Laboratory data

[lab-measured] Zr5Si3 (P63/mcm, Z = 2): cell volume = 301.9 Å³
[lab-measured] C8H10ClNO3 (P-1, 46 atoms per cell, 223 K, diffraction): cell volume = 462.9 Å³
[lab-measured] La4Ni3O8 (I4/mmm, Z = 2, 15 K, neutron powder diffraction): cell volume = 409 Å³
[lab-measured] K4H10C8O13 (C2, Z = 2, 135 K, diffraction): cell volume = 773.3 Å³
[lab-measured] NiF2 (tetragonal, P42/mnm, 6 atoms per cell): cell volume = 66.71 Å³
[lab-measured] CaCsFe4As4 (P4/mmm, 10 atoms per cell): cell volume = 203.1 Å³
[lab-measured] SrAu2Si2 (ThCr2Si2 type, I4/mmm, 10 atoms per cell, single crystal, X-ray diffraction): cell volume = 193.6 Å³
[lab-measured] Cs (bcc, Im-3m, 2 atoms per cell): cell volume = 224.6 Å³
[lab-measured] C8H7CuO2S (Pc, Z = 2, 293 K, diffraction): cell volume = 400 Å³
[lab-measured] PuRu2 (Fd-3m, Z = 8, X-ray diffraction): cell volume = 417.8 Å³
[lab-measured] ZnAl2O4 (spinel, Fd-3m, Z = 8): cell volume = 527.5 Å³
[lab-measured] Ta (cubic, Im-3m, 2 atoms per cell, powder): cell volume = 36.13 Å³
[lab-measured] K3GdP2O8 (P21/m, 28 atoms per cell, 293 K, diffraction): cell volume = 393.6 Å³
[lab-measured] Cu2CdSnSe4 (stannite, I-42m, Z = 2, ceramic, 300 K, powder XRD): cell volume = 387.5 Å³
[lab-measured] NiCr2O4 (tetragonal distorted spinel, I41/amd, Z = 4, powder, 100 K, synchrotron XRD): cell volume = 286.5 Å³
[lab-measured] Sb (α, R-3m, hexagonal axes, 6 atoms per cell, 298 K, average of several determinations, X-ray diffraction): cell volume = 181.2 Å³
[lab-measured] Cs2PdCl4 (P4/mmm, Z = 1, X-ray powder diffraction): cell volume = 256.7 Å³
[lab-measured] In2Te3 (F-43m, Z = 36, diffraction): cell volume = 6332 Å³
[lab-measured] Cs2MoCl6 (Fm-3m, Z = 4, 293 K, diffraction): cell volume = 1065 Å³
[lab-measured] NdFeSi2 (Cmcm, Z = 4, diffraction): cell volume = 274.9 Å³
[lab-measured] Cu3NbS4 (P-43m, 8 atoms per cell, powder XRD): cell volume = 166.5 Å³
[lab-measured] NdOF (R-3m, hexagonal axes, Z = 6, powder X-ray diffraction): cell volume = 267 Å³
[lab-measured] Li2MnCl4 (inverse spinel, Fd-3m, Z = 8, powder, neutron diffraction): cell volume = 1159 Å³
[lab-measured] V4Zn5 (I4/mmm, Z = 2, diffraction): cell volume = 255.9 Å³
[lab-measured] TbSi2Ni2 (I4/mmm, Z = 2, diffraction): cell volume = 149.5 Å³
[lab-measured] Pr2B2MoO9 (P-1, Z = 2, 291 K, diffraction): cell volume = 356.7 Å³
[lab-measured] Zn4B6O13 (I-43m, 46 atoms per cell, 40 K, diffraction): cell volume = 417.3 Å³
[lab-measured] Nb3Os (Pm-3n, 8 atoms per cell, diffraction): cell volume = 134.3 Å³
[lab-measured] BeNi (B2, Pm-3m, 2 atoms per cell): cell volume = 18.09 Å³
[lab-measured] Mg23Th6 (β, fcc, Fm-3m, 116 atoms per cell): cell volume = 2924 Å³
[lab-measured] Na3Li3Al2F12 (Ia-3d, 160 atoms per cell, diffraction): cell volume = 1772 Å³
[lab-measured] Mn2CrPb2O9 (P-1, Z = 2, diffraction): cell volume = 363.8 Å³